First-principles data

## indium gallium aluminum nitride (InGa₆AlN₈) (space group P4̄2m), (001) plane strained biaxially by +2.4%
MACE-MPA-0+D3(BJ) (machine-learned potential) results
E_strain: 8.463 meV atom⁻¹
⟨σ_∥⟩ (tension positive): 4.747 GPa

## Li2MgBi (space group Fm-3m)
r2SCAN+rVV10 results
mean atomic volume: 20.6 Å³ per atom

## potassium nickel fluoride (K₅Ni₂F₁₂) (space group R3̄m)
r2SCAN+U results
ρ: 3.01 g/cm³
energy above the lowest-energy combination of other phases: 27 meV atom⁻¹
electronic density of states at the Fermi level N(E_F): 0.41 per eV per atom

## chromium nickel boride (CrNi₃B₄) (space group Pm)
DFT (r2SCAN) results
largest atomic magnetic moment: 0.33 Bohr magnetons
μ_0M: 0.06 T
absolute value of the spin polarization at E_F: 39 %

## rocksalt rubidium chloride, at a pressure of 0.5 GPa
DFT-PBEsol results
remark: doubtful
orientation-averaged linear thermal expansion coefficient α_L(300 K): 32.14 10⁻⁶/K
Grüneisen constant γ at 300 K: 1.543
expt.: RbCl (Fm-3m) at ambient pressure: linear thermal expansion coefficient = 38.13 10⁻⁶/K (powder, 293 to 463 K, X-ray diffraction); RbCl (rock salt, Fm-3m) at ambient pressure: Grüneisen parameter = 1.549 (300 K)

## sodium molybdenum oxide (NaMoO₂) (space group R3̄m)
r2SCAN+rVV10 results
E_form: -1.87 eV/atom

## rocksalt rubidium iodide (space group Fm3̄m)
DFT-PBE results
mean atomic volume: 52.5 Å³ per atom
expt.: volume = 49.21 Å³/atom (diffraction)

## hafnium tin selenide (Hf₃SnSe₈) (space group P3̄m1)
DFT (r2SCAN) results
remark: doubtful: it includes the strain energy of another functional's geometry
energy relative to the composition-weighted average of SnSe₂ and HfSe₂ in their P3̄m1 forms: 40.06 meV atom⁻¹

## diberyllium carbide (Be₂C) (space group Fm3̄m), at a pressure of 10 GPa
DFT-PBEsol results
lattice constant a: 4.246 Å
ρ: 2.606 g/cm³
⟨d_NN⟩: 1.839 Å
min. Be–1NN distance: 1.839 Å
longest Be bond length in the first coordination shell: 1.839 Å
ΔV/V: -4.367 %
expt.: Be2C (CaF2 type, Fm-3m) at ambient pressure: a = 4.33 Å; Be2C (Fm-3m) at ambient pressure: density = 2.44 g/cm³ (ceramic, true specific gravity)

## MgOsSi (space group P4/nmm)
DFT (r2SCAN) results
E_form: -0.32 eV/atom

## hafnium vanadium arsenide (HfVAs) (space group Pnma)
DFT (r2SCAN) results
ρ: 10.48 g/cm³
cohesive energy per atom: 5.52 eV/atom
electronic density of states at the Fermi level N(E_F): 0.428 per eV per atom

## diantimony tritelluride (Sb₂Te₃) (space group R3̄m), ultrathin sheet, 1 ML
PBE+D3(BJ) results
cleavage energy: 0.47 J/m²

## VZrTi2N4 (space group P4/mmm)
DFT-PBE results
DOS near E_F (about ±0.2 eV): 0.527 states/eV per atom

## molybdenum monophosphide (MoP) (space group P6̄m2)
DFT-PBEsol results
E_form: -0.76 eV/atom

## yttrium lutetium chloride (YLuCl₆) (space group C2), ultrathin sheet, number of layers: 3
r2SCAN+D3(BJ)-ATM results
cleavage energy: 0.14 J/m²

## rubidium lithium tungsten oxide (RbLiWO₄) (space group Cc)
DFT (r2SCAN) results
magnetization M: 0.00 μ_B/atom